{"formula": "a-(In2O3)0.235(HfO2)0.358(ZnO)0.284(SnO2)0.123", "xc": "r2SCAN with HSE06's shift", "remark": "a learned potential made the glass", "index of refraction at 633 nm": 2.056}
{"formula": "tetragonal LaCuSe", "sg": "P4/nmm", "case": "at the lattice parameters of LaAuSe", "xc": "HSE", "computed VBM–CBM gap [eV]": 0.00}
{"formula": "orthorhombic SrV3O7", "sg": "Pmmn", "case": "(101)-oriented surface, terminated by O (out of VO), with 2 O, Sr, V (out of VO) and 2 O beneath", "xc": "r2SCAN+U", "outward relaxation of surface O atoms relative to the slab center [Å]": -0.33}
{"formula": "monoclinic B4C", "sg": "Cm", "xc": "RPBE", "effective isotropic shear modulus μ [GPa]": 196, "isotropic modulus of elasticity E [GPa]": 457, "isotropic Poisson ratio ν": 0.168, "lab value": "B4C (B4C type, R-3m): Poisson's ratio = 0.207; B4C (R-3m): shear modulus = 185 GPa (298 K), Young's modulus = 450 GPa"}
{"formula": "monoclinic Ag3F8", "sg": "P21/c", "xc": "HSE", "computed direct band gap [eV]": 2.49}
{"formula": "orthorhombic PdS2", "xc": "AM05", "lattice constant a [Å]": 5.425, "unit-cell parameter b [Å]": 5.517, "lattice constant c [Å]": 8.325, "lab value": "a = 5.46, b = 5.541, c = 7.531 Å (powder, on the paper's own axes)"}
{"formula": "orthorhombic Li2HgSiSe4", "sg": "Pmn21", "case": "(230)-oriented surface", "xc": "r2SCAN+rVV10", "γ_surf [J m⁻²]": 0.35}
{"formula": "orthorhombic SrS3", "sg": "Aea2", "case": "Cl substituting for S, Wyckoff position 8b at (0.14, 0.17, 0.64)", "xc": "r2SCAN+rVV10 with HSE06 band edges", "remark": "further charges may be stable", "ZPL of the conduction-band-to-defect transition (initial charge state 0) [eV]": 1.75, "relaxation energy E_rel (electron capture, initial charge 0) [eV]": 0.50, "⟨ħω⟩ (e⁻ capture, initial q = 0) [meV]": 28, "lower limit of the Huang-Rhys parameter for electron capture at q = 0": 18.0, "classical barrier for nonradiative electron capture in the 0 charge state [eV]": 0.79, "luminescence peak if a centre of charge 0 captures an electron radiatively [eV]": 1.25}
{"formula": "orthorhombic La2Rh5Cu5", "sg": "Pmmm", "xc": "r²SCAN", "absorptive part of the interband relative permittivity at 0.5 eV": 75, "absorptive part of the interband relative permittivity at 0.75 eV": 53, "absorptive part of the interband relative permittivity at 1 eV": 45, "absorptive part of the interband relative permittivity at 1.25 eV": 45, "absorptive part of the interband relative permittivity at 1.5 eV": 33, "absorptive part of the interband relative permittivity at 2 eV": 23}
{"formula": "cubic Sc4RhIn", "sg": "F-43m", "case": "(331)-oriented surface", "xc": "r²SCAN", "γ_surf [J m⁻²]": 1.36}
{"formula": "orthorhombic CuCoGaO4", "sg": "Imma", "xc": "r2SCAN+U", "remark": "without LO-TO splitting", "highest Γ-point phonon frequency [cm-1]": 669}
{"formula": "zinc-blende ZnSe", "sg": "F-43m", "case": "vacancy of Zn next to a vacancy of Zn", "xc": "HSE", "remark": "v_Zn–v_Zn can rearrange into a lower defect", "magnetic moment (q = -2) [μ_B]": 0, "magnetic moment (q = -3) [μ_B]": 1, "magnetic moment (q = -4) [μ_B]": 0}